First-principles data

1. Li3NbO4 (C2/m): r²SCAN volume 9.3 Å³/atom [experimental value: volume = 9.48 Å³/atom (300 K, diffraction)]
2. monoclinic SnTeSe (C2/m): r2SCAN+rVV10 shifted to the HSE06 gap calculated onset above band gap 0.39 eV, onset of direct absorption at 10 per μm 1.42 eV, direct absorption at 589 nm 36 per μm, efficiency of an ideal solar cell 0.5 μm thick by direct absorption 5.0 %